DFT-PBEsol predicts that orthorhombic AuLaBaTe$_3$ (Cmcm, #63) (remark: without LO-TO splitting) has a top zone-centre optical mode of 144 cm^-1. DFT-PBEsol predicts that triclinic Zn$_2$Cu$_4$Si$_2$Se$_5$S$_3$ (P1, #1) (sheared by +4.5% between the [001] and [100] axes) (remark: without LO-TO splitting) has a top zone-centre optical mode of 471 cm^-1. DFT-r2SCAN predicts that MgLa2HfO6 (R-3) (on the lattice of MgLa2GeO6) (remark: without LO-TO splitting) has a top zone-centre optical mode of 828 cm^-1. DFT-r2SCAN gives monoclinic zinc tantalate (C2/m, #12) (remark: has imaginary modes; without LO-TO splitting) a top zone-centre optical mode of 875 cm^-1. DFT-PBEsol predicts that orthorhombic Au$_4$Rb$_4$Se$_2$TeS (Imm2, #44) (remark: without LO-TO splitting) has a top zone-centre optical mode of 330 cm^-1. PET-OMat-S (machine-learned potential) predicts that cubic BiCo$_4$In$_4$Sb$_3$ (P$\bar{4}$3m, #215) (+1% axial strain in the [110] direction) (remark: without LO-TO splitting) has a top zone-centre optical mode of 185 cm^-1. LDA+SOC gives MoSi2-type ZnTi$_2$ (I4/mmm, #139) (remark: without LO-TO splitting) a top zone-centre optical mode of 285 cm^-1. DFT-PBEsol predicts that orthorhombic lanthanum tantalate (Cmc2$_1$, #36) (biaxially strained by +3% in the (100) plane) (remark: without LO-TO splitting) has a top zone-centre optical mode of 803 cm^-1. Measurements on unstrained LaTaO4 (P21/c) find a highest zone-centre phonon of 832 cm⁻¹ (polycrystal, 97.5% dense, infrared reflectivity fit). PET-MAD-S 1.6 (machine-learned potential) gives Pd9AlIn2 (Immm) (+2.4% biaxial strain in the (001) plane) (remark: without LO-TO splitting) a top zone-centre optical mode of 228 cm^-1. r2SCAN+rVV10 gives monoclinic InSbS$_3$ (C2/m, #12) (remark: has imaginary modes; without LO-TO splitting) a top zone-centre optical mode of 320 cm^-1. DFT (LDA) predicts that rhombohedral sodium hexachlorozirconate (R$\bar{3}$, #148) (remark: without LO-TO splitting) has a top zone-centre optical mode of 326 cm^-1. DFT-PBEsol predicts that orthorhombic SnCaBaO$_4$ (Cmcm, #63) (fixed BaSrSnO$_4$ cell) (remark: without LO-TO splitting) has a top zone-centre optical mode of 734 cm^-1. DFT-PBEsol gives Ba2SrAg (Pnma) (remark: without LO-TO splitting) a top zone-centre optical mode of 105 cm^-1. DFT-HSE06 gives C15 Co$_2$La (remark: without LO-TO splitting) a top zone-centre optical mode of 180 cm^-1. r2SCAN+rVV10 gives Dy2CdTe4 (Fd-3m) (remark: without LO-TO splitting) a top zone-centre optical mode of 166 cm^-1. PET-OMAD-S (machine-learned potential) predicts that tetragonal Pb$_2$BeMgP$_4$ (I$\bar{4}$, #82) (remark: without LO-TO splitting) has a top zone-centre optical mode of 555 cm^-1. DFT-PBEsol predicts that tetragonal AlCuPt$_2$ (I4/mmm, #139) (remark: without LO-TO splitting) has a top zone-centre optical mode of 289 cm^-1. rVV10 predicts that trigonal Sn$_2$ZrS$_3$Se$_3$ (P3m1, #156) (biaxially strained by +1% in the (0001) plane, cell otherwise fixed) (remark: without LO-TO splitting) has a top zone-centre optical mode of 294 cm^-1. SevenNet-l3i5 (machine-learned potential) predicts that monoclinic BiZrCa$_2$O$_6$ (P2$_1$/c, #14) (remark: without LO-TO splitting) has a top zone-centre optical mode of 659 cm^-1. AM05 gives CdLa3O (Pm-3m) (+2% uniaxial strain along [110]) (remark: without LO-TO splitting) a top zone-centre optical mode of 357 cm^-1. DFT-PBEsol gives orthorhombic Na$_3$HF$_2$ (Immm, #71) (-0.8% axial strain in the [001] direction) (remark: without LO-TO splitting) a top zone-centre optical mode of 790 cm^-1. r2SCAN+rVV10 gives orthorhombic pentafluorophenylsilver (Cmcm, #63) (remark: without LO-TO splitting) a top zone-centre optical mode of 1644 cm^-1. DFT-PBEsol gives chalcopyrite cadmium silicon arsenide (I$\bar{4}$2d, #122) (remark: without LO-TO splitting) a top zone-centre optical mode of 380 cm^-1. r2SCAN+rVV10 predicts that trigonal Pt$_2$Nb$_2$Se$_5$Te$_3$ (P3m1, #156) (remark: without LO-TO splitting) has a top zone-centre optical mode of 277 cm^-1. DFT-PBEsol predicts that monoclinic InAu$_5$ (P2/m, #10) (remark: without LO-TO splitting) has a top zone-centre optical mode of 141 cm^-1. PET-OMat-S (machine-learned potential) gives rhombohedral MoNiO$_3$ (R$\bar{3}$, #148) (biaxially strained by -1% in the (0001) plane) (remark: doubtful: it relaxed to a cell whose proportions differ from the given one's by over 8%; without LO-TO splitting) a top zone-centre optical mode of 609 cm^-1. DFT-r2SCAN gives MgLa2GeO6 (R-3) (at 15 GPa) (remark: without LO-TO splitting) a top zone-centre optical mode of 813 cm^-1. PET-OMAD-S (machine-learned potential) gives orthorhombic Hg$_2$MgS$_3$ (Immm, #71) (remark: without LO-TO splitting) a top zone-centre optical mode of 259 cm^-1. DFT-PBEsol gives tetragonal Cr$_3$V$_2$ (I4/mmm, #139) (biaxially strained by -0.5% in the (110) plane) (remark: without LO-TO splitting) a top zone-centre optical mode of 342 cm^-1. DFT-PBEsol gives ZrPtNi4 (F-43m) (at 5 GPa) (remark: without LO-TO splitting) a top zone-centre optical mode of 403 cm^-1. SevenNet-l3i5+D3(BJ) (machine-learned potential) predicts that SO3 (P21/c) (remark: without LO-TO splitting) has a top zone-centre optical mode of 1430 cm^-1. PET-OMat-S (machine-learned potential) gives Y2ZrP3 (I4/mmm) (remark: without LO-TO splitting) a top zone-centre optical mode of 323 cm^-1.